Benchmark for EuF2 (Fm-3m)

Bulk modulus: expt.: 64.4 GPa (fluorite, single crystal, 300 K, adiabatic, from single-crystal constants, ultrasonic pulse) | calculated: RPBE 54.8 GPa; r²SCAN, Reuss's bound at 300 K 71.5 GPa; HSEsol 77.7 GPa; PBE 65.6 GPa; optB86b-vdW 73.2 GPa; r²SCAN0 77.7 GPa; rev-vdW-DF2 72.1 GPa; HSE06 69.6 GPa; BLYP 63.1 GPa; PBEsol 75.7 GPa; r²SCAN 77 GPa; PBE+D3 69.2 GPa; optB88-vdW 73.7 GPa; LDA 90.3 GPa
Lattice constant a: expt.: 5.796 Å (fluorite type); 5.82 Å (powder) | calculated: rVV10 5.833 Å; LDA 5.659 Å; HSE06 5.859 Å; r²SCAN+D3 5.788 Å; revPBE+D3 5.884 Å; AM05 5.794 Å; PBE0 5.856 Å; vdW-DF3-opt2 5.799 Å; PBE+D3 5.836 Å; r²SCAN0 5.813 Å; revPBE 5.967 Å; PBEsol 5.75 Å; r²SCAN 5.803 Å; HSEsol 5.776 Å
Static dielectric constant: expt.: 7.7 (298 K, at 1-300 kHz); 7.52 (fluorite, 4 K) | calculated: HSEsol 8.45; B3LYP 8.95
Formation energy: expt.: -1188 kJ/mol, or -4.104 eV/atom (formation enthalpy); -1188 kJ/mol, or -4.105 eV/atom (formation enthalpy, 298 K, Knudsen effusion with gas dissociation energy) | calculated: revPBE+D3 -3.741 eV/atom; PBE -3.762 eV/atom; r²SCAN+D3 -4.12 eV/atom; HSE06 -3.972 eV/atom; RPBE -3.649 eV/atom; BEEF-vdW -3.932 eV/atom; PBEsol -3.788 eV/atom; SevenNet-0 (machine-learned potential) -3.768 eV/atom; r²SCAN+D4 -4.121 eV/atom; r²SCAN -4.09 eV/atom; LDA -4.012 eV/atom; B3LYP -4.136 eV/atom; rev-vdW-DF2 -3.893 eV/atom; PBE0 -3.988 eV/atom
Volume: expt.: 16.23 Å³/atom (diffraction) | calculated: HSE06 16.75 Å³/atom; r²SCAN, at 300 K with vibrations 16.62 Å³/atom; r²SCAN+D3 16.16 Å³/atom; r²SCANh 16.37 Å³/atom; PBEsol 15.85 Å³/atom; BEEF-vdW 17.61 Å³/atom; vdW-DF2 17.55 Å³/atom; PBE0 16.73 Å³/atom; LDA 15.11 Å³/atom; PBE+D3 16.56 Å³/atom; SevenNet-l3i5 (machine-learned potential) 16.93 Å³/atom; r²SCAN 16.32 Å³/atom; PBE 16.92 Å³/atom; vdW-DF3-opt2 16.25 Å³/atom
Shear modulus: expt.: 30.79 GPa (fluorite, single crystal, 300 K, Hill average of single-crystal constants, ultrasonic pulse); 30.81 GPa (fluorite, 300 K, Hill average, ultrasonic pulse) | calculated: revPBE 26.9 GPa; PBEsol 31.4 GPa; LDA 33.8 GPa; r²SCAN0 34.7 GPa; B3LYP 31.6 GPa; r²SCAN+D3 33.2 GPa; r²SCAN+D4 33.1 GPa; vdW-DF-cx 30.4 GPa; rev-vdW-DF2 30.4 GPa; HSE06 32.2 GPa; revPBE+D3 28.1 GPa; PBE0 32.4 GPa; r²SCAN 33 GPa; PBE 29 GPa